{"compound": "monoclinic C2HCl5", "space_group": "P21/c", "method": "r²SCAN+rVV10", "atomic volume [Å^3/atom]": 20}
{"compound": "L12 MnNi3", "space_group": "Pm-3m", "system": "-1% uniaxial strain along [001]", "method": "MEAM (force field)", "atomic volume [Å^3/atom]": 11, "experimental value": "unstrained MnNi3 (Pm-3m): volume = 11.60 Å³/atom (diffraction)"}